Calculated properties

formula & symmetry & method & result & measured \\
\hline
BaInSn4 & F-43m & r2SCAN meta-GGA & EFG tensor eigenvalue V_zz for Ba 0.00 ×10²¹ V/m²; EFG tensor eigenvalue V_zz for In 0.00 ×10²¹ V/m²; EFG tensor eigenvalue V_zz for Sn 5.85 ×10²¹ V/m²; (V_xx − V_yy)/V_zz at the Sn site 0.00 & - \\
Mg2RhGeSi & C2/m & r2SCAN meta-GGA & EFG tensor eigenvalue V_zz for Rh -6.89 ×10²¹ V/m²; (V_xx − V_yy)/V_zz at the Rh site 0.27; EFG tensor eigenvalue V_zz for Ge -5.17 ×10²¹ V/m²; (V_xx − V_yy)/V_zz at the Ge site 0.61; magnitude of C_Q(Ge) 24.5 MHz; highest-frequency Ge NQR line 3.95 MHz & - \\
Pb2GdSbO6 & C2/m & r2SCAN meta-GGA & EFG tensor eigenvalue V_zz for Sb -5.77 ×10²¹ V/m²; (V_xx − V_yy)/V_zz at the Sb site 0.16; magnitude of C_Q(Sb) 75.8 MHz; highest-frequency Sb NQR line 22.6 MHz & - \\
Sr3Pd4Al4 & Immm & r2SCAN meta-GGA & EFG tensor eigenvalue V_zz for Al 1.09 ×10²¹ V/m²; (V_xx − V_yy)/V_zz at the Al site 0.69; magnitude of C_Q(Al) 3.86 MHz; highest-frequency Al NQR line 1.08 MHz & - \\
Ru2Te3Se & Pm & r2SCAN+rVV10 & EFG tensor eigenvalue V_zz for Se -13.3 ×10²¹ V/m²; (V_xx − V_yy)/V_zz at the Se site 0.55 & - \\
ZnVO(PO4) & C2/c & r2SCAN+U & EFG tensor eigenvalue V_zz for Zn -12.7 ×10²¹ V/m²; (V_xx − V_yy)/V_zz at the Zn site 0.24; magnitude of C_Q(Zn) 37.4 MHz; highest-frequency Zn NQR line 11.1 MHz; EFG tensor eigenvalue V_zz for V 9.02 ×10²¹ V/m²; (V_xx − V_yy)/V_zz at the V site 0.41 & - \\
CaIrSn & P4/nmm & r2SCAN meta-GGA & EFG tensor eigenvalue V_zz for Ca -0.70 ×10²¹ V/m²; (V_xx − V_yy)/V_zz at the Ca site 0.00; magnitude of C_Q(Ca) 0.693 MHz; highest-frequency Ca NQR line 0.149 MHz; EFG tensor eigenvalue V_zz for Sn -3.98 ×10²¹ V/m²; (V_xx − V_yy)/V_zz at the Sn site 0.00 & - \\
iron ditelluride & Pa-3 & r2SCAN meta-GGA & EFG tensor eigenvalue V_zz for Fe 10.3 ×10²¹ V/m²; (V_xx − V_yy)/V_zz at the Fe site 0.03; EFG tensor eigenvalue V_zz for Te 46.7 ×10²¹ V/m²; (V_xx − V_yy)/V_zz at the Te site 0.01 & FeTe2 (Pnnm): field gradient asymmetry 0.2 (for Fe, give or take 0.1, at 4.2 K, by Mössbauer spectroscopy in a field, on a polycrystal) \\
Ti2IrSe6 & C2/m & r2SCAN+rVV10 & EFG tensor eigenvalue V_zz for Ti -3.89 ×10²¹ V/m²; (V_xx − V_yy)/V_zz at the Ti site 0.34; magnitude of C_Q(Ti) 23.2 MHz; highest-frequency Ti NQR line 4.91 MHz & - \\
rubidium arsenate & Pnma & r2SCAN meta-GGA & EFG tensor eigenvalue V_zz for As 1.04 ×10²¹ V/m²; (V_xx − V_yy)/V_zz at the As site 0.87; magnitude of C_Q(As) 7.79 MHz; highest-frequency As NQR line 4.36 MHz & - \\
Cu2Ag3Zn7 & P2/m & r2SCAN meta-GGA & EFG tensor eigenvalue V_zz for Cu -0.47 ×10²¹ V/m²; (V_xx − V_yy)/V_zz at the Cu site 0.33; magnitude of C_Q(Cu) 2.48 MHz; highest-frequency Cu NQR line 1.26 MHz & - \\
Cs2Au2UTe4 & C2/m & r2SCAN+rVV10 & EFG tensor eigenvalue V_zz for Cs 4.55 ×10²¹ V/m²; (V_xx − V_yy)/V_zz at the Cs site 0.41; magnitude of C_Q(Cs) 0.377 MHz; highest-frequency Cs NQR line 0.079 MHz & - \\
Ti5TaSn2 & I4/mmm & r2SCAN meta-GGA & EFG tensor eigenvalue V_zz for Ta 22.6 ×10²¹ V/m²; (V_xx − V_yy)/V_zz at the Ta site 0.00; magnitude of C_Q(Ta) 1730 MHz; highest-frequency Ta NQR line 371 MHz; EFG tensor eigenvalue V_zz for Sn -8.27 ×10²¹ V/m²; (V_xx − V_yy)/V_zz at the Sn site 0.00 & - \\
Sr2Fe4CP3 & Amm2 & r2SCAN meta-GGA & EFG tensor eigenvalue V_zz for Fe 2.39 ×10²¹ V/m²; (V_xx − V_yy)/V_zz at the Fe site 0.26; EFG tensor eigenvalue V_zz for C 2.39 ×10²¹ V/m²; (V_xx − V_yy)/V_zz at the C site 0.12 & - \\
BaPaNbO6 & P-31c & r2SCAN meta-GGA & EFG tensor eigenvalue V_zz for Ba -2.45 ×10²¹ V/m²; (V_xx − V_yy)/V_zz at the Ba site 0.00; magnitude of C_Q(Ba) 14.0 MHz; highest-frequency Ba NQR line 6.98 MHz; EFG tensor eigenvalue V_zz for Pa 39.4 ×10²¹ V/m²; (V_xx − V_yy)/V_zz at the Pa site 0.00 & - \\
La2ScPd4Ga3 & P-4m2 & r2SCAN meta-GGA & EFG tensor eigenvalue V_zz for La 4.57 ×10²¹ V/m²; (V_xx − V_yy)/V_zz at the La site 0.89; magnitude of C_Q(La) 22.8 MHz; highest-frequency La NQR line 4.46 MHz; EFG tensor eigenvalue V_zz for Sc 3.12 ×10²¹ V/m²; (V_xx − V_yy)/V_zz at the Sc site 0.00 & - \\
CsB5O8 & Pnma & r2SCAN meta-GGA & EFG tensor eigenvalue V_zz for Cs 2.56 ×10²¹ V/m²; (V_xx − V_yy)/V_zz at the Cs site 0.58; magnitude of C_Q(Cs) 0.212 MHz; highest-frequency Cs NQR line 0.044 MHz & - \\
YSiS3 & P2_1/c & r2SCAN meta-GGA & EFG tensor eigenvalue V_zz for Y -5.00 ×10²¹ V/m²; (V_xx − V_yy)/V_zz at the Y site 0.82; EFG tensor eigenvalue V_zz for Si -3.56 ×10²¹ V/m²; (V_xx − V_yy)/V_zz at the Si site 0.33 & - \\
VSiP & C2/m & r2SCAN meta-GGA & EFG tensor eigenvalue V_zz for V -2.00 ×10²¹ V/m²; (V_xx − V_yy)/V_zz at the V site 0.11; magnitude of C_Q(V) 2.51 MHz; highest-frequency V NQR line 0.537 MHz; EFG tensor eigenvalue V_zz for Si -0.77 ×10²¹ V/m²; (V_xx − V_yy)/V_zz at the Si site 0.25 & - \\
MgCr3Pd12 & P4/mmm & r2SCAN meta-GGA & EFG tensor eigenvalue V_zz for Mg 0.08 ×10²¹ V/m²; (V_xx − V_yy)/V_zz at the Mg site 0.00; magnitude of C_Q(Mg) 0.374 MHz; highest-frequency Mg NQR line 0.112 MHz & - \\
Fe6NiPd5 & Immm & r2SCAN meta-GGA & EFG tensor eigenvalue V_zz for Ni 0.45 ×10²¹ V/m²; (V_xx − V_yy)/V_zz at the Ni site 0.68; magnitude of C_Q(Ni) 1.75 MHz; highest-frequency Ni NQR line 0.937 MHz & - \\
Mg7Ag & I4/mmm & r2SCAN meta-GGA & EFG tensor eigenvalue V_zz for Ag 0.55 ×10²¹ V/m²; (V_xx − V_yy)/V_zz at the Ag site 0.00 & - \\
ScCo3B & Pm-3m & r2SCAN meta-GGA & EFG tensor eigenvalue V_zz for Sc 0.69 ×10²¹ V/m²; (V_xx − V_yy)/V_zz at the Sc site 0.00; magnitude of C_Q(Sc) 3.65 MHz; highest-frequency Sc NQR line 0.782 MHz; EFG tensor eigenvalue V_zz for Co -7.33 ×10²¹ V/m²; (V_xx − V_yy)/V_zz at the Co site 0.12 & - \\
double perovskite Sr2NiIrO6 & P2_1/c & r2SCAN+U & EFG tensor eigenvalue V_zz for Sr 3.49 ×10²¹ V/m²; (V_xx − V_yy)/V_zz at the Sr site 0.98; magnitude of C_Q(Sr) 25.8 MHz; highest-frequency Sr NQR line 3.94 MHz; EFG tensor eigenvalue V_zz for Ni 0.183 ×10²¹ V/m²; (V_xx − V_yy)/V_zz at the Ni site 0.77 & - \\
Ba3SrAu4 & Im-3m & r2SCAN meta-GGA & EFG tensor eigenvalue V_zz for Ba -2.84 ×10²¹ V/m²; (V_xx − V_yy)/V_zz at the Ba site 0.00; magnitude of C_Q(Ba) 16.2 MHz; highest-frequency Ba NQR line 8.09 MHz; EFG tensor eigenvalue V_zz for Sr 0.00 ×10²¹ V/m² & - \\
AgAu2In2 & P4/mbm & r2SCAN meta-GGA & EFG tensor eigenvalue V_zz for Ag 9.35 ×10²¹ V/m²; (V_xx − V_yy)/V_zz at the Ag site 0.00; EFG tensor eigenvalue V_zz for In 8.22 ×10²¹ V/m²; (V_xx − V_yy)/V_zz at the In site 0.38; magnitude of C_Q(In) 153 MHz; highest-frequency In NQR line 25.3 MHz & - \\
Ca2YPaN4 & P2/m & r2SCAN meta-GGA & EFG tensor eigenvalue V_zz for Y 5.44 ×10²¹ V/m²; (V_xx − V_yy)/V_zz at the Y site 0.67; EFG tensor eigenvalue V_zz for Pa 31.0 ×10²¹ V/m²; (V_xx − V_yy)/V_zz at the Pa site 0.07 & - \\
benzenesulfonamide & Pc & r2SCAN+rVV10 & EFG tensor eigenvalue V_zz for N -8.69 ×10²¹ V/m²; (V_xx − V_yy)/V_zz at the N site 0.39; magnitude of C_Q(N) 4.30 MHz; highest-frequency N NQR line 3.64 MHz; EFG tensor eigenvalue V_zz for S 2.88 ×10²¹ V/m²; (V_xx − V_yy)/V_zz at the S site 0.37 & - \\
SrPd3B & Pm-3m & r2SCAN meta-GGA & EFG tensor eigenvalue V_zz for Sr 0.00 ×10²¹ V/m²; EFG tensor eigenvalue V_zz for Pd -6.02 ×10²¹ V/m²; (V_xx − V_yy)/V_zz at the Pd site 0.00; magnitude of C_Q(Pd) 96.1 MHz; highest-frequency Pd NQR line 28.8 MHz; EFG tensor eigenvalue V_zz for B 0.00 ×10²¹ V/m² & - \\
C20H22CuN4O8 & P-1 & r2SCAN+rVV10 & EFG tensor eigenvalue V_zz for Cu -13.0 ×10²¹ V/m²; (V_xx − V_yy)/V_zz at the Cu site 0.04; magnitude of C_Q(Cu) 69.2 MHz; highest-frequency Cu NQR line 34.6 MHz & - \\
Y6SiSe2S3 & C2/m & r2SCAN meta-GGA & EFG tensor eigenvalue V_zz for Si 0.16 ×10²¹ V/m²; (V_xx − V_yy)/V_zz at the Si site 0.69; EFG tensor eigenvalue V_zz for Se 1.81 ×10²¹ V/m²; (V_xx − V_yy)/V_zz at the Se site 0.10 & - \\
Bi2HgNpO8 & Cmmm & r2SCAN meta-GGA & EFG tensor eigenvalue V_zz for Bi -19.1 ×10²¹ V/m²; (V_xx − V_yy)/V_zz at the Bi site 0.39; magnitude of C_Q(Bi) 195 MHz; highest-frequency Bi NQR line 32.1 MHz & - \\